Computed values

C32H34B2N4O4 (space group P-1)
functional: r²SCAN+rVV10 shifted to the HSE06 gap
principal refractive index at 589 nm (axis inclined 16° to c): 1.51
index of refraction at 589 nm along a principal axis tilted 37° from a: 2.00
index of refraction at 589 nm along a principal axis tilted 53° from a: 2.51

cubic ReErSr2O6 (space group Fm-3m, #225)
functional: r²SCAN
remark: 4f levels left out
calculated band-gap energy: 0.00 eV

Ca2HfRh4As3 (space group P-4m2)
functional: r²SCAN
B0: 132 GPa

monoclinic NiCu5Cl12 (space group C2/m, #12)
functional: r²SCAN+U+rVV10
distance to the convex hull: 13 meV atom⁻¹
mass density: 3.57 g/cm3

KLiMn2Si4O12 (space group C2/m)
functional: r²SCAN+U
shear modulus of elasticity: 31.1 GPa
Young's modulus of elasticity: 82.1 GPa
Poisson's ratio: 0.32
mass density: 3.24 g/cm3
modulus of hydrostatic compression: 57.2 GPa
universal anisotropy index A^U: 15
experimental value: density 3.25 g/cm³ (norrishite 1M, single crystal, measured specific gravity)

monoclinic PdTiZr2Te8 (space group Pm, #6), two-dimensional (2D) nanosheet, 2 ML
functional: rVV10
energy of cleavage: 0.47 J m⁻²

β-Ga2O3 (space group C2/m), C on O's site next to C on O's site
functional: HSE06
remark: C_O–C_O(+6) may not be converged; C_O–C_O(+4) may not be converged; the host may rearrange around C_O–C_O(+4); the host may rearrange around C_O–C_O(+6)
(+6/+4) transition level above the valence band: 0.62 eV
(+6/+4) transition level below the conduction band: 3.56 eV

orthorhombic CdCu2SiSe4 (space group Pmn21, #31), Al substituting for Si (Al_Si), in the growth regime where the defect forms most readily
functional: r²SCAN with HSE06 band edges
formation energy E_f of the defect with charge 0 for a Fermi level at the top of the valence band: 0.92 eV
formation energy E_f of the defect with charge -1 for a Fermi level at the top of the valence band: 0.99 eV

rhombohedral Sn2Pb3S2Se3 (space group R3m, #160)
functional: LC-ωPBE
calculated band-gap energy: 4.11 eV

orthorhombic Pd3Co6C (space group Fmmm, #69), u: 6.4, double counting: fixed, bands: r2scan, kelvin: 600
functional: r²SCAN+DMFT at 600 K with U = 6.4 eV and a fixed double counting
percentage of magnetic-ion-derived states at the poorer edge of the DMFT gap Eg, reported as 0 if Eg is zero or set by a wide band: 0.00 %

cubic nickel germanate (Ni2GeO4) (space group Fd-3m, #227), biaxially strained by +2% in the (001) plane
functional: HSE06
lowest zone-center optical phonon frequency (negative if imaginary): 150.0 cm-1

tetragonal Ag2SrP4O12 (space group P4/nbm, #125)
functional: r²SCAN
phonon free energy at 50 K: 88 meV atom⁻¹
phonon free energy at 100 K: 85 meV atom⁻¹
phonon free energy at 200 K: 75 meV atom⁻¹
phonon free energy at 298 K: 57 meV atom⁻¹
phonon free energy at 600 K: -28 meV atom⁻¹
phonon free energy at 1000 K: -192 meV atom⁻¹

orthorhombic Cu3SrO3 (space group Amm2, #38)
functional: r²SCAN
E_form: -1.23 eV/atom

hexagonal AlCoNb (space group P-62m, #189)
functional: r²SCAN
E_form: -0.34 eV/atom

tetragonal Pb2KBr5(101) (space group I4/mcm, #140), outermost layer half a plane of Br, subsurface Br and Pb
functional: r²SCAN+rVV10
surface relaxation Δz of the outer Br atoms (relative to the slab center, outward positive): 0.06 angstrom

monoclinic C2H9N4O4P (space group Cc, #9), at 1 GPa
functional: r²SCAN+D4
mean atomic volume: 8.5 Å^3/atom
experimental value: C2H9N4O4P (Cc) at ambient pressure: volume 9.31 Å³/atom (293 K, diffraction)

trigonal ZnMn2As2 (space group P-3m1, #164)
functional: r²SCAN
spin moment of manganese: 3.95 Bohr magnetons

CaNiAs (space group I41md)
functional: r²SCAN
interband imaginary permittivity ε″ at 3 eV: 4.8
interband imaginary permittivity ε″ at 5 eV: 5.6

tetragonal TiFeSr3O7 (space group I4mm, #107)
functional: r²SCAN+U
interband imaginary permittivity ε″ at 3 eV: 3.8
interband imaginary permittivity ε″ at 5 eV: 3.2

Co8Si (space group I4/mmm)
functional: r²SCAN
shear modulus of elasticity: 88.2 GPa
Young's modulus of elasticity: 231 GPa
Poisson's ratio: 0.31
mass density: 8.50 g/cm3
modulus of hydrostatic compression: 203 GPa
universal anisotropy index A^U: 2.4

R-3m Y2C(0001) on P3121 Se(10-10)
functional: r²SCAN+rVV10 with HSE06 band edges
remark: this method failed a lab check: a barrier's change between two metals on one substrate
φBn: 1.02 eV
φBp: 0.553 eV

CaIn2O4 (space group Cmcm), at 600 K
functional: r²SCAN
lattice thermal conductivity along the a axis within a single 100 nm grain: 3.6 W m⁻¹ K⁻¹
phonon thermal conductivity in the b direction inside one 100 nm grain: 2.4 W m⁻¹ K⁻¹
c-axis κph within one 100 nm crystallite: 2.5 W m⁻¹ K⁻¹

tetragonal CoZr2 (space group I4/mcm, #140)
functional: PBEsol
calculated band-gap energy: 0.00 eV
experimental value: band gap 0 eV (a metal, no gap)

orthorhombic Mn7CoB4 (space group Amm2, #38)
functional: PBEsol
remark: doubtful
mass density: 7.903 g/cm3
mean NN distance: 2.091 angstrom
cell length a: 7.036 angstrom
cell parameter along the b axis: 4.093 angstrom
c-axis lattice parameter: 7.103 angstrom
average of the 15 shortest interatomic distances from the Mn site: 2.444 angstrom

tetragonal Rh2Hf2AsP (space group P-4m2, #115)
functional: r²SCAN
lowest zone-center optical phonon frequency (negative if imaginary): 114.1 cm-1

MnCu3AlB (space group Aem2)
functional: r²SCAN
E_form: 0.12 eV/atom

CaMn0.25V0.75O3 (space group Pnma, #62), random mixed crystal
functional: r²SCAN+U
mean atomic volume: 10.8 Å^3/atom

monoclinic Pt2Ti2GeSi (space group Pm, #6)
functional: r²SCAN
bulk/shear modulus ratio: 2.40
longitudinal wave velocity: 5.34 km/s
transverse acoustic velocity: 2.76 km/s
average elastic wave velocity vm: 3.09 km/s
θD: 357 K
theoretical minimum κL: 0.91 W m⁻¹ K⁻¹

Ce2MgNi2 (space group P4/mbm)
functional: r²SCAN
mass density: 6.88 g/cm3
energy relative to the most stable decomposition products: 64 meV atom⁻¹
cohesive energy Ec: 4.04 eV/atom
density of states at the Fermi level: 1.28 per eV per atom

orthorhombic ScSbS2F2 (space group Pmn21, #31)
functional: optB88-vdW
E_form: -2.32 eV/atom

monoclinic AuScBaS3(010) (space group P21/m, #11), film 7.8 angstroms in thickness
functional: HSE06
mean NN distance: 2.466 angstrom
extent of the slab's atomic coordinates along the surface normal: 6.804 angstrom
shortest nearest-neighbor distance: 2.312 angstrom

orthorhombic Zr2CuAcN4 (space group Cmcm, #63)
functional: r²SCAN
distance to the convex hull: 2 meV atom⁻¹
cohesive energy Ec: 6.17 eV/atom
mass density: 8.22 g/cm3
E_form (SOC): -1.422 eV/atom